Simulation summary

Within PBEsol, LiFe5O8 (space group F-43m) (compare: structure) is found to have a volume in PBEsol of 9.09 Å³ per atom, a formation energy in PBEsol of -1.376 eV per atom and a largest moment on an atom in PBEsol of 3.12 μB. Experiment gives LiFe5O8 (P4332) a volume of 10.28 Å³/atom (diffraction).

Ba(IO₃)₂ (space group Cm) was studied in r2SCAN, where its density equals 4.56 g/cm³, its energy above competing phases equals 40 meV/atom and its cohesive energy equals 3.51 eV/atom. When Ba(IO3)2 (C2/c) is measured, the density is 5.23 g/cm³ (293 K).

SrRu2As2 (space group I4/mmm) was studied in PBEsol, where its net moment equals 0.00 μB per atom.

Within HSE06@PBE, Be₂C (space group Fm3̄m) ((001) in-plane biaxial strain of -1.6%) is found to have a theoretical smallest direct gap of 5.033 eV.